Q: What does r2SCAN+D4 give for trigonal CdLuCBr [P-3m1]?
A: The magnetic moment per atom is 0.00 Bohr magnetons per atom.

Task: estimate the r2SCAN+rVV10 result for hexagonal CrCl$_{3}$ [P6$_{3}$/mcm].
Answer: magnetic moment per atom 0.00 Bohr magnetons per atom
When CrCl3 (R-3) is measured, the saturation moment per atom is 0.72 μB (in a saturating field, magnetometry).

Task: estimate the r2SCAN result for orthorhombic Tc$_{4}$LaCaSi$_{4}$ [Cmmm] (remark: the magnetic order is undecided).
Answer: magnetic moment per atom 0.00 Bohr magnetons per atom

Task: estimate the PBEsol result for cubic SnPdNb [F-43m] (remark: the magnetic order is undecided).
Answer: magnetic moment per atom 0.15 Bohr magnetons per atom

Task: estimate the PBE result for monoclinic V$_{2}$RbO$_{4}$ [C2/m].
Answer: magnetic moment per atom 0.43 Bohr magnetons per atom

Task: estimate the r2SCAN+rVV10 result for CsBr2Cl [Pmma].
Answer: magnetic moment per atom 0.00 Bohr magnetons per atom

Task: estimate the r2SCAN result for orthorhombic Ru$_{3}$Mo$_{2}$Ta$_{3}$B$_{2}$ [Amm2].
Answer: magnetic moment per atom 0.00 Bohr magnetons per atom

Q: What does r2SCAN+rVV10 give for monoclinic Ti$_{2}$CaN$_{2}$Cl$_{4}$ [C2/m]?
A: The magnetic moment per atom is 0.00 Bohr magnetons per atom.

Task: estimate the r2SCAN result for In3AsS3 [Amm2].
Answer: magnetic moment per atom 0.00 Bohr magnetons per atom

Q: What does r2SCAN+rVV10 give for orthorhombic Bi$_{4}$PbHg$_{3}$Li$_{2}$ [Pmmm]?
A: The magnetic moment per atom is 0.00 Bohr magnetons per atom.

Q: What does PBE give for monoclinic Sn$_{2}$InCsS$_{6}$ [C2/m]?
A: The magnetic moment per atom is 0.00 Bohr magnetons per atom.

Q: What does PBE give for tetragonal Os$_{5}$Ta$_{2}$TiB$_{2}$ [P4/mbm]?
A: The magnetic moment per atom is 0.00 Bohr magnetons per atom.

Q: What does r2SCAN+U+rVV10 give for monoclinic CoMo(OH)6 [#4]?
A: The magnetic moment per atom is 0.00 Bohr magnetons per atom.

Task: estimate the r2SCAN result for monoclinic NiSrNa$_{3}$Ge [P2$_{1}$/m] (remark: the magnetic order is undecided).
Answer: magnetic moment per atom 0.00 Bohr magnetons per atom

Q: What does r2SCAN give for TiOsPt2 [P4/mmm]?
A: The magnetic moment per atom is 0.00 Bohr magnetons per atom.

Q: What does r2SCAN give for monoclinic Na$_{2}$BH$_{4}$ [P2$_{1}$/m]?
A: The magnetic moment per atom is 0.00 Bohr magnetons per atom.

Q: What does r2SCAN give for tetragonal SrSmCoO4 [#107] (remark: 4f moments left out)?
A: The magnetic moment per atom is 0.00 Bohr magnetons per atom.

Q: What does r2SCAN+rVV10 give for tetragonal Fe$_{2}$AgNaSe$_{4}$ [I-4]?
A: The magnetic moment per atom is 0.00 Bohr magnetons per atom.

Q: What does r2SCAN+rVV10 give for hexagonal IrY$_{2}$I$_{2}$ [P6$_{3}$/mmc]?
A: The magnetic moment per atom is 0.00 Bohr magnetons per atom.

Task: estimate the r2SCAN+rVV10 result for spinel Al$_{2}$CdO$_{4}$.
Answer: magnetic moment per atom 0.00 Bohr magnetons per atom

Task: estimate the r2SCAN+rVV10 result for monoclinic ordered Hf$_{0.5}$Zr$_{0.5}$Se$_{2}$ [P2/m].
Answer: magnetic moment per atom 0.00 Bohr magnetons per atom

Task: estimate the r2SCAN result for monoclinic Co$_{3}$Y$_{2}$Si$_{5}$ [C2/c] (remark: the magnetic order is undecided).
Answer: magnetic moment per atom 0.00 Bohr magnetons per atom

Q: What does r2SCAN+rVV10 give for orthorhombic NbO$_{4}$Cl [Ima2]?
A: The magnetic moment per atom is 0.00 Bohr magnetons per atom.

Task: estimate the r2SCAN result for monoclinic Pb$_{8}$MnO [C2/m].
Answer: magnetic moment per atom 0.00 Bohr magnetons per atom

Task: estimate the rev-vdW-DF2 result for rhombohedral InYTe$_{2}$ [R-3m].
Answer: magnetic moment per atom 0.00 Bohr magnetons per atom

Task: estimate the r2SCAN result for Li3AgCr2O8 [P-1].
Answer: magnetic moment per atom 0.00 Bohr magnetons per atom

Task: estimate the r2SCAN result for rhombohedral La$_{2}$CN$_{2}$F$_{4}$ [R-3m].
Answer: magnetic moment per atom 0.00 Bohr magnetons per atom

Task: estimate the HSE06 result for RbNa3TiS4 [P-43m].
Answer: magnetic moment per atom 0.00 Bohr magnetons per atom

Task: estimate the r2SCAN result for B2O3 [P42/mnm].
Answer: magnetic moment per atom 0.00 Bohr magnetons per atom

Task: estimate the r2SCAN result for orthorhombic PdMgSr [Pnma].
Answer: magnetic moment per atom 0.00 Bohr magnetons per atom

Q: What does r2SCAN+rVV10 give for Li2Mn3S4 [Pban]?
A: The magnetic moment per atom is 0.00 Bohr magnetons per atom.

Q: What does r2SCAN give for tetragonal PrCuBi2 [#129] (remark: 4f moments left out)?
A: The magnetic moment per atom is 0.00 Bohr magnetons per atom.